First-principles data

Ba12 Fe1 S20 Si3 [Pm] by r2SCAN+rVV10 -> S_vib at 50 K 169 J/(mol K), S_vib at 100 K 472 J/(mol K), S_vib at 200 K 936 J/(mol K), S_vib at 298 K 1249 J/(mol K), S_vib at 600 K 1847 J/(mol K), S_vib at 1000 K 2297 J/(mol K)
pyrochlore yttrium dititanate (Y2Ti2O7) [Fd-3m] by r²SCAN -> S_vib at 50 K 20 J/(mol K), S_vib at 100 K 62 J/(mol K), S_vib at 200 K 151 J/(mol K), S_vib at 298 K 228 J/(mol K), S_vib at 600 K 394 J/(mol K), S_vib at 1000 K 528 J/(mol K); vs experiment: standard entropy = 211 J/(mol K) (single crystal, 298.15 K, integrated heat capacity)
ordered Ga0.25Al0.75N [Pm] by r²SCAN -> S_vib at 50 K 0.4 J/(mol K), S_vib at 100 K 3.2 J/(mol K), S_vib at 200 K 12.4 J/(mol K), S_vib at 298 K 22.8 J/(mol K), S_vib at 600 K 49.4 J/(mol K), S_vib at 1000 K 72.8 J/(mol K)
Ag1 In1 Te3 Zn1 [Cm] by r2SCAN+rVV10 -> S_vib at 50 K 58.2 J/(mol K), S_vib at 100 K 125.4 J/(mol K), S_vib at 200 K 216.6 J/(mol K), S_vib at 298 K 273.6 J/(mol K), S_vib at 600 K 376.8 J/(mol K), S_vib at 1000 K 453.0 J/(mol K)
NaNbSe2 [P63/mmc] by r²SCAN -> S_vib at 50 K 8.8 J/(mol K), S_vib at 100 K 36.4 J/(mol K), S_vib at 200 K 88.0 J/(mol K), S_vib at 298 K 123.6 J/(mol K), S_vib at 600 K 191.2 J/(mol K), S_vib at 1000 K 241.6 J/(mol K)
Ca1 F1 Se2 Y1 [P4/nmm] by r²SCAN -> S_vib at 50 K 19.5 J/(mol K), S_vib at 100 K 60.0 J/(mol K), S_vib at 200 K 126.5 J/(mol K), S_vib at 298 K 172.0 J/(mol K), S_vib at 600 K 256.5 J/(mol K), S_vib at 1000 K 319.5 J/(mol K)
Bi3O4Cl [C2/c] by r²SCAN -> S_vib at 50 K 40.8 J/(mol K), S_vib at 100 K 100.0 J/(mol K), S_vib at 200 K 189.6 J/(mol K), S_vib at 298 K 254.4 J/(mol K), S_vib at 600 K 382.4 J/(mol K), S_vib at 1000 K 481.6 J/(mol K)
Hf1 Ni4 P2 [P42/mnm] by r²SCAN -> S_vib at 50 K 12.6 J/(mol K), S_vib at 100 K 52.5 J/(mol K), S_vib at 200 K 131.6 J/(mol K), S_vib at 298 K 190.4 J/(mol K), S_vib at 600 K 305.2 J/(mol K), S_vib at 1000 K 392.7 J/(mol K)
zirconium disilicide (ZrSi2) [Pnma] by r²SCAN -> S_vib at 50 K 2.4 J/(mol K), S_vib at 100 K 14.7 J/(mol K), S_vib at 200 K 45.3 J/(mol K), S_vib at 298 K 69.9 J/(mol K), S_vib at 600 K 118.5 J/(mol K), S_vib at 1000 K 156.0 J/(mol K)
O6 Sr1 Te1 V1 [P-31c] by r²SCAN -> S_vib at 50 K 14.4 J/(mol K), S_vib at 100 K 48.6 J/(mol K), S_vib at 200 K 117.0 J/(mol K), S_vib at 298 K 176.4 J/(mol K), S_vib at 600 K 309.6 J/(mol K), S_vib at 1000 K 418.5 J/(mol K)
ordered Ba0.5Sr0.5As2 [Pm] by r2SCAN+rVV10 -> S_vib at 50 K 17.4 J/(mol K), S_vib at 100 K 48.3 J/(mol K), S_vib at 200 K 92.4 J/(mol K), S_vib at 298 K 120.6 J/(mol K), S_vib at 600 K 171.9 J/(mol K), S_vib at 1000 K 210.0 J/(mol K)
LiLa2IrO6 [P21/c] by r²SCAN -> S_vib at 50 K 19 J/(mol K), S_vib at 100 K 61 J/(mol K), S_vib at 200 K 148 J/(mol K), S_vib at 298 K 221 J/(mol K), S_vib at 600 K 376 J/(mol K), S_vib at 1000 K 498 J/(mol K)
As2 Cu3 K3 [R-3m] by r²SCAN -> S_vib at 50 K 56.8 J/(mol K), S_vib at 100 K 141.6 J/(mol K), S_vib at 200 K 260.0 J/(mol K), S_vib at 298 K 335.2 J/(mol K), S_vib at 600 K 472.0 J/(mol K), S_vib at 1000 K 572.8 J/(mol K)
gupeiite (triiron silicide) (Fe3Si) by r²SCAN -> S_vib at 50 K 5.2 J/(mol K), S_vib at 100 K 23.6 J/(mol K), S_vib at 200 K 66.8 J/(mol K), S_vib at 298 K 100.4 J/(mol K), S_vib at 600 K 166.0 J/(mol K), S_vib at 1000 K 216.0 J/(mol K); vs experiment: standard entropy = 24.8 cal/(mol K) (298 K)
As1 Hg1 P1 [R3m] by r2SCAN+rVV10 -> S_vib at 50 K 39.9 J/(mol K), S_vib at 100 K 69.6 J/(mol K), S_vib at 200 K 109.2 J/(mol K), S_vib at 298 K 135.9 J/(mol K), S_vib at 600 K 186.0 J/(mol K), S_vib at 1000 K 223.8 J/(mol K)
β-cobalt tetraborate (CoB4O7) by r2SCAN+U -> S_vib at 50 K 2 J/(mol K), S_vib at 100 K 14 J/(mol K), S_vib at 200 K 56 J/(mol K), S_vib at 298 K 106 J/(mol K), S_vib at 600 K 242 J/(mol K), S_vib at 1000 K 376 J/(mol K)
Y2NiRuO6 [P21/c] by r2SCAN+U -> S_vib at 50 K 9 J/(mol K), S_vib at 100 K 43 J/(mol K), S_vib at 200 K 123 J/(mol K), S_vib at 298 K 194 J/(mol K), S_vib at 600 K 346 J/(mol K), S_vib at 1000 K 468 J/(mol K)
Sr2Cu2ZnO2Se2 [I4/mmm] by r²SCAN -> S_vib at 50 K 42.3 J/(mol K), S_vib at 100 K 119.7 J/(mol K), S_vib at 200 K 237.6 J/(mol K), S_vib at 298 K 317.7 J/(mol K), S_vib at 600 K 468.0 J/(mol K), S_vib at 1000 K 580.5 J/(mol K)
Ga2TeS2 [Cc] by r2SCAN+rVV10 -> S_vib at 50 K 23.0 J/(mol K), S_vib at 100 K 61.0 J/(mol K), S_vib at 200 K 123.0 J/(mol K), S_vib at 298 K 167.0 J/(mol K), S_vib at 600 K 250.0 J/(mol K), S_vib at 1000 K 312.5 J/(mol K)
WTe2 [Pmn21] by r2SCAN+rVV10 -> S_vib at 50 K 14.1 J/(mol K), S_vib at 100 K 42.6 J/(mol K), S_vib at 200 K 85.5 J/(mol K), S_vib at 298 K 113.7 J/(mol K), S_vib at 600 K 165.0 J/(mol K), S_vib at 1000 K 202.8 J/(mol K); vs experiment: standard entropy = 132.7 J/(mol K) (298.15 K, adiabatic calorimetry)
orpiment (arsenious sulfide) (As2S3) by r2SCAN+rVV10 -> S_vib at 50 K 20.5 J/(mol K), S_vib at 100 K 54.5 J/(mol K), S_vib at 200 K 113.5 J/(mol K), S_vib at 298 K 156.0 J/(mol K), S_vib at 600 K 238.5 J/(mol K), S_vib at 1000 K 301.0 J/(mol K); vs experiment: standard entropy = 164.7 J/(mol K) (orpiment, single crystal, 298 K)
niobium digermanide (NbGe2) [P6422] by r²SCAN -> S_vib at 50 K 5.1 J/(mol K), S_vib at 100 K 25.8 J/(mol K), S_vib at 200 K 64.8 J/(mol K), S_vib at 298 K 92.1 J/(mol K), S_vib at 600 K 142.5 J/(mol K), S_vib at 1000 K 180.3 J/(mol K)
GaSnO(BO3) [Pnma] by r²SCAN -> S_vib at 50 K 8.4 J/(mol K), S_vib at 100 K 30.8 J/(mol K), S_vib at 200 K 79.8 J/(mol K), S_vib at 298 K 121.8 J/(mol K), S_vib at 600 K 217.7 J/(mol K), S_vib at 1000 K 298.9 J/(mol K)
Mg1 Mo2 O5 [Cmcm] by r2SCAN+U -> S_vib at 50 K 6.4 J/(mol K), S_vib at 100 K 29.6 J/(mol K), S_vib at 200 K 88.8 J/(mol K), S_vib at 298 K 142.4 J/(mol K), S_vib at 600 K 260.8 J/(mol K), S_vib at 1000 K 357.6 J/(mol K)
CsDyCdTe3 [Cmcm] by r2SCAN+rVV10 -> S_vib at 50 K 64.8 J/(mol K), S_vib at 100 K 142.2 J/(mol K), S_vib at 200 K 237.6 J/(mol K), S_vib at 298 K 295.8 J/(mol K), S_vib at 600 K 399.6 J/(mol K), S_vib at 1000 K 475.8 J/(mol K)
K2Li(NH2)3 [P42/m] by r²SCAN -> S_vib at 50 K 20 J/(mol K), S_vib at 100 K 66 J/(mol K), S_vib at 200 K 155 J/(mol K), S_vib at 298 K 224 J/(mol K), S_vib at 600 K 370 J/(mol K), S_vib at 1000 K 490 J/(mol K)
Ba5 Sb4 [Cmce] by r2SCAN+rVV10 -> S_vib at 50 K 96.3 J/(mol K), S_vib at 100 K 218.7 J/(mol K), S_vib at 200 K 363.6 J/(mol K), S_vib at 298 K 451.8 J/(mol K), S_vib at 600 K 607.5 J/(mol K), S_vib at 1000 K 721.8 J/(mol K)
ordered Hf0.5Ti0.5S2 [P2/m] by r2SCAN+rVV10 -> S_vib at 50 K 8.7 J/(mol K), S_vib at 100 K 25.5 J/(mol K), S_vib at 200 K 59.1 J/(mol K), S_vib at 298 K 84.6 J/(mol K), S_vib at 600 K 133.8 J/(mol K), S_vib at 1000 K 171.6 J/(mol K)
Co3 O8 Zn2 [P-1] by r2SCAN+U -> S_vib at 50 K 9 J/(mol K), S_vib at 100 K 40 J/(mol K), S_vib at 200 K 124 J/(mol K), S_vib at 298 K 203 J/(mol K), S_vib at 600 K 390 J/(mol K), S_vib at 1000 K 546 J/(mol K)
Co1 Nb1 P1 [Pnma] by r²SCAN -> S_vib at 50 K 2.4 J/(mol K), S_vib at 100 K 15.3 J/(mol K), S_vib at 200 K 46.2 J/(mol K), S_vib at 298 K 70.8 J/(mol K), S_vib at 600 K 119.1 J/(mol K), S_vib at 1000 K 156.6 J/(mol K)
Ag1 Bi1 O4 Zn1 [Imma] by r²SCAN -> S_vib at 50 K 23.8 J/(mol K), S_vib at 100 K 63.0 J/(mol K), S_vib at 200 K 132.3 J/(mol K), S_vib at 298 K 186.9 J/(mol K), S_vib at 600 K 297.5 J/(mol K), S_vib at 1000 K 384.3 J/(mol K)
Bi1 O6 Ru1 Ti1 [P312] by r²SCAN -> S_vib at 50 K 18.0 J/(mol K), S_vib at 100 K 54.0 J/(mol K), S_vib at 200 K 126.9 J/(mol K), S_vib at 298 K 189.9 J/(mol K), S_vib at 600 K 325.8 J/(mol K), S_vib at 1000 K 435.6 J/(mol K)